First-principles data

Calculations on ScLa3Se6 (R-3) with r2SCAN+rVV10 yield an aa component of the lattice thermal conductivity tensor at 300 K (BTE with r2SCAN force constants) of 2.03 W/mK, a lattice thermal conductivity along the b axis at 300 K (BTE, r2SCAN) of 2.03 W/mK, a lattice contribution to the c-axis thermal conductivity at 300 K from Boltzmann transport theory at the r2SCAN level of 1.45 W/mK, a MFP below which phonons contribute 50% of κ_lat at 300 K (r²SCAN, BTE) of 47.9 nm, an average lattice thermal conductivity κL at 300 K without isotope scattering (Boltzmann transport equation, r2SCAN) of 1.85 W/mK and a τ_4ph⁻¹/τ_tot⁻¹ for heat-carrying modes (r2SCAN-BTE, T = 300 K) of 6.4 %.

Calculations on chalcopyrite AgInSe2 (I-42d) with r2SCAN+rVV10 yield an aa component of the lattice thermal conductivity tensor at 300 K (BTE with r2SCAN force constants) of 0.59 W/mK, a lattice thermal conductivity along the b axis at 300 K (BTE, r2SCAN) of 0.59 W/mK, a lattice contribution to the c-axis thermal conductivity at 300 K from Boltzmann transport theory at the r2SCAN level of 0.57 W/mK, a MFP below which phonons contribute 50% of κ_lat at 300 K (r²SCAN, BTE) of 4.4 nm, an average lattice thermal conductivity κL at 300 K without isotope scattering (Boltzmann transport equation, r2SCAN) of 0.59 W/mK and a τ_4ph⁻¹/τ_tot⁻¹ for heat-carrying modes (r2SCAN-BTE, T = 300 K) of 43.6 %. In the lab, it shows a thermal conductivity of 3 W/(m K) (298 K).

Calculations on GeSi3O8 (P3_221) with DFT (r2SCAN) yield an aa component of the lattice thermal conductivity tensor at 300 K (BTE with r2SCAN force constants) of 3.08 W/mK, a lattice thermal conductivity along the b axis at 300 K (BTE, r2SCAN) of 3.08 W/mK, a lattice contribution to the c-axis thermal conductivity at 300 K from Boltzmann transport theory at the r2SCAN level of 6.92 W/mK, a MFP below which phonons contribute 50% of κ_lat at 300 K (r²SCAN, BTE) of 39.8 nm, an average lattice thermal conductivity κL at 300 K without isotope scattering (Boltzmann transport equation, r2SCAN) of 4.43 W/mK and a τ_4ph⁻¹/τ_tot⁻¹ for heat-carrying modes (r2SCAN-BTE, T = 300 K) of 30.8 %.

With DFT (r2SCAN), we obtain for Sc2SeS2 (Immm) an aa component of the lattice thermal conductivity tensor at 300 K (BTE with r2SCAN force constants) of 12.85 W/mK, a lattice thermal conductivity along the b axis at 300 K (BTE, r2SCAN) of 9.68 W/mK, a lattice contribution to the c-axis thermal conductivity at 300 K from Boltzmann transport theory at the r2SCAN level of 7.43 W/mK, a MFP below which phonons contribute 50% of κ_lat at 300 K (r²SCAN, BTE) of 36.1 nm, an average lattice thermal conductivity κL at 300 K without isotope scattering (Boltzmann transport equation, r2SCAN) of 10.12 W/mK and a τ_4ph⁻¹/τ_tot⁻¹ for heat-carrying modes (r2SCAN-BTE, T = 300 K) of 13.5 %.

With DFT (r2SCAN), we obtain for ZnMg4Se5 (R3m) an aa component of the lattice thermal conductivity tensor at 300 K (BTE with r2SCAN force constants) of 15.53 W/mK, a lattice thermal conductivity along the b axis at 300 K (BTE, r2SCAN) of 15.53 W/mK, a lattice contribution to the c-axis thermal conductivity at 300 K from Boltzmann transport theory at the r2SCAN level of 11.01 W/mK, a MFP below which phonons contribute 50% of κ_lat at 300 K (r²SCAN, BTE) of 72.2 nm, an average lattice thermal conductivity κL at 300 K without isotope scattering (Boltzmann transport equation, r2SCAN) of 15.02 W/mK and a 4ph share of heat-carrying phonon scattering at T = 300 K in r2SCAN of 14.7 %.

Calculations on neodymium dioxymonocyanamide (P-3m1) with DFT (r2SCAN) yield an aa component of the lattice thermal conductivity tensor at 300 K (BTE with r2SCAN force constants) of 10.81 W/mK, a lattice thermal conductivity along the b axis at 300 K (BTE, r2SCAN) of 10.81 W/mK, a lattice contribution to the c-axis thermal conductivity at 300 K from Boltzmann transport theory at the r2SCAN level of 5.22 W/mK, a MFP below which phonons contribute 50% of κ_lat at 300 K (r²SCAN, BTE) of 30.5 nm, an average lattice thermal conductivity κL at 300 K without isotope scattering (Boltzmann transport equation, r2SCAN) of 9.09 W/mK and a τ_4ph⁻¹/τ_tot⁻¹ for heat-carrying modes (r2SCAN-BTE, T = 300 K) of 17.0 %.

Calculations on AlZnAsS (R3m) with r2SCAN+rVV10 yield an aa component of the lattice thermal conductivity tensor at 300 K (BTE with r2SCAN force constants) of 19.95 W/mK, a lattice thermal conductivity along the b axis at 300 K (BTE, r2SCAN) of 19.95 W/mK, a lattice contribution to the c-axis thermal conductivity at 300 K from Boltzmann transport theory at the r2SCAN level of 19.00 W/mK, a MFP below which phonons contribute 50% of κ_lat at 300 K (r²SCAN, BTE) of 200.7 nm, an average lattice thermal conductivity κL at 300 K without isotope scattering (Boltzmann transport equation, r2SCAN) of 20.27 W/mK and a τ_4ph⁻¹/τ_tot⁻¹ for heat-carrying modes (r2SCAN-BTE, T = 300 K) of 12.1 %.

Calculations on wurtzite-stannite Cu2CdGeS4 (Pmn21) with DFT (r2SCAN) yield an aa component of the lattice thermal conductivity tensor at 300 K (BTE with r2SCAN force constants) of 4.89 W/mK, a lattice thermal conductivity along the b axis at 300 K (BTE, r2SCAN) of 3.78 W/mK, a lattice contribution to the c-axis thermal conductivity at 300 K from Boltzmann transport theory at the r2SCAN level of 4.73 W/mK, a MFP below which phonons contribute 50% of κ_lat at 300 K (r²SCAN, BTE) of 143.0 nm, an average lattice thermal conductivity κL at 300 K without isotope scattering (Boltzmann transport equation, r2SCAN) of 4.52 W/mK and a τ_4ph⁻¹/τ_tot⁻¹ for heat-carrying modes (r2SCAN-BTE, T = 300 K) of 16.0 %.

Calculations on CuLiO (I4/mmm) with DFT (r2SCAN) yield an aa component of the lattice thermal conductivity tensor at 300 K (BTE with r2SCAN force constants) of 8.45 W/mK, a lattice thermal conductivity along the b axis at 300 K (BTE, r2SCAN) of 8.45 W/mK, a lattice contribution to the c-axis thermal conductivity at 300 K from Boltzmann transport theory at the r2SCAN level of 6.59 W/mK, a MFP below which phonons contribute 50% of κ_lat at 300 K (r²SCAN, BTE) of 48.6 nm, an average lattice thermal conductivity κL at 300 K without isotope scattering (Boltzmann transport equation, r2SCAN) of 7.94 W/mK and a τ_4ph⁻¹/τ_tot⁻¹ for heat-carrying modes (r2SCAN-BTE, T = 300 K) of 13.5 %.

With DFT (r2SCAN), we obtain for MgO (Fm-3m) an aa component of the lattice thermal conductivity tensor at 300 K (BTE with r2SCAN force constants) of 58.16 W/mK, a lattice thermal conductivity along the b axis at 300 K (BTE, r2SCAN) of 58.16 W/mK, a lattice contribution to the c-axis thermal conductivity at 300 K from Boltzmann transport theory at the r2SCAN level of 58.16 W/mK, a MFP below which phonons contribute 50% of κ_lat at 300 K (r²SCAN, BTE) of 43.2 nm, an average lattice thermal conductivity κL at 300 K without isotope scattering (Boltzmann transport equation, r2SCAN) of 66.37 W/mK and a τ_4ph⁻¹/τ_tot⁻¹ for heat-carrying modes (r2SCAN-BTE, T = 300 K) of 10.3 %. In experiments on it, the thermal conductivity is 53 W/(m K) (300 K, time-domain thermoreflectance) and the thermal conductivity is 36 W/(m K) (filler material).

Calculations on YBiP2O8 (I-4m2) with DFT (r2SCAN) yield an aa component of the lattice thermal conductivity tensor at 300 K (BTE with r2SCAN force constants) of 6.03 W/mK, a lattice thermal conductivity along the b axis at 300 K (BTE, r2SCAN) of 6.03 W/mK, a lattice contribution to the c-axis thermal conductivity at 300 K from Boltzmann transport theory at the r2SCAN level of 9.29 W/mK, a MFP below which phonons contribute 50% of κ_lat at 300 K (r²SCAN, BTE) of 34.4 nm, an average lattice thermal conductivity κL at 300 K without isotope scattering (Boltzmann transport equation, r2SCAN) of 7.12 W/mK and a τ_4ph⁻¹/τ_tot⁻¹ for heat-carrying modes (r2SCAN-BTE, T = 300 K) of 7.2 %.

With DFT (r2SCAN), we obtain for Zn3WN4 (Pmn21) an aa component of the lattice thermal conductivity tensor at 300 K (BTE with r2SCAN force constants) of 36.89 W/mK, a lattice thermal conductivity along the b axis at 300 K (BTE, r2SCAN) of 33.02 W/mK, a lattice contribution to the c-axis thermal conductivity at 300 K from Boltzmann transport theory at the r2SCAN level of 41.08 W/mK, a MFP below which phonons contribute 50% of κ_lat at 300 K (r²SCAN, BTE) of 208.7 nm, an average lattice thermal conductivity κL at 300 K without isotope scattering (Boltzmann transport equation, r2SCAN) of 41.97 W/mK and a τ_4ph⁻¹/τ_tot⁻¹ for heat-carrying modes (r2SCAN-BTE, T = 300 K) of 8.5 %.